First-principles data

ScNb5C6 in C2/m | r²SCAN | cell volume per atom: 11.4 Å³ per atom
Tl2Hg3Se4 in C2/c | vdW-DF2 | cell volume per atom: 34.5 Å³ per atom [measured: volume 27.26 Å³/atom (293 K, diffraction)]
C20H20F6O4PS12 in P-1, at 6 GPa | BEEF-vdW | cell volume per atom: 10.0 Å³ per atom [measured: C20H20F6O4PS12 (P-1) at ambient pressure: volume 12.20 Å³/atom (293 K, diffraction)]
rhombohedral Al5As2N2P in R3m, #160, under 8 GPa | PBEsol | cell volume per atom: 15.7 Å³ per atom